Simulation summary

[LDA] ZB gallium(III) arsenide, -2.4% uniaxial strain along [110]: computed E_g (direct) = 0.435 eV; vs observed: unstrained GaAs (zincblende, F-43m): band gap = 1.42 eV (300 K, spectroscopic ellipsometry)
[PBE0@PBE] BiSbTe3 in R3m, sheet, 1 layer: computed E_g (direct) = 1.937 eV
[PBE] CsO3Cl in Pmn21, +4.5% biaxial strain in the (100) plane, other dimensions held: computed E_g (direct) = 5.466 eV
[r2SCAN] NiSi3P4 in I-42m, -1% biaxial strain in the (001) plane: computed E_g (direct) = 0.674 eV